What is the first electron affinity of ytterbium? It is zero or negative, since the atom doesn't bind an extra electron.

The first electron affinity of the neodymium atom is 0.097 eV.

The measured first electron affinity of gold is 2.31 eV.

The first electron affinity of cobalt is 0.66 eV.

Sulfur has a first electron affinity of 2.08 eV.

What is the first electron affinity of mercury? It is zero or negative, since the atom doesn't bind an extra electron.